First-principles data

When PbGeSeTe (R3m) is calculated with r2SCAN meta-GGA, the hole mass (harmonic mean over directions) is 0.267 m_e.
We ran MS2 on NiSn2 (Fm-3m) (remark: doubtful) and found that its mean Fermi velocity is 8.555 10⁵ m/s.
We ran r2SCAN+rVV10 on SiSeS (P2_1/c) and found that its volume is 25.0 Å³ per atom.
When MnSc2CrO6 (P2_1/c) (at 300 K) is calculated with r2SCAN+U, the frequency below which heat is carried in 100 nm grains (50%) is 108 cm-1 and the frequency below which heat is carried in 100 nm grains (90%) is 340 cm-1.
We ran r2SCAN meta-GGA on NiPd5GeSi2 (Amm2) and found that its density of states within about 0.2 eV of the Fermi level is 0.209 states/eV per atom.
When NbW6Mo (P4/mmm) is calculated with r2SCAN meta-GGA, the electron phonon coupling lambda is 0.21, the three lowest branches share of lambda is 14 %, the superconducting temperature is 0.00 K, the superconducting temperature anisotropic is 0.00 K, the Sommerfeld coefficient with phonon enhancement is 8.0 mJ/(K² mol of formula units) and the states of both spins at Fermi level is 0.35 per eV per atom.
We ran DFT (PBEsol) on M-type LuTaO4 and found that its lowest optical phonon at the zone centre (negative if imaginary) is 102.5 cm⁻¹, its mean electronic relative permittivity is 4.822 and its long-wavelength refractive index (mean over directions) is 2.196. When LuTaO4 (M'-type fergusonite, P2/a, P2/c) is measured, the electronic permittivity is 4.18 (ceramic, 300 K, infrared reflectivity fit).
We ran PET-MAD-S 1.6 (machine-learned potential) on CdMg3STe3 (R3m) and found that its shear modulus (Hill average) is 14.60 GPa, its Young's modulus (Hill average) is 39.14 GPa, its elastic constant C11 is 66.10 GPa, its elastic constant C12 is 30.90 GPa, its elastic constant C13 is 27.72 GPa and its elastic constant C33 is 62.67 GPa.
When C16H28N6O16U2 (P-1) is calculated with r2SCAN+rVV10, the field gradient Vzz (U) is 98.0 ×10²¹ V/m² and the field gradient's asymmetry (U) is 0.29.
We ran r2SCAN+rVV10 on LaYH2Cl4 (P-6m2) and found that its electrons per atom (filled shells, Cl 3p) is 5.4 and its band centre from the valence band top (filled shells, Cl 3p) is -2.15 eV.
We ran r2SCAN meta-GGA on a (101)-oriented surface of CuInSnSe4 (I-4) (remark: may be polar) and found that its surface energy is 0.46 J/m².
We ran HSE12s on a (11-20)-oriented surface of Cd3Zn2S2Te3 (R3m) (4.3 Å film) and found that its surface electron affinity is 3.14 eV.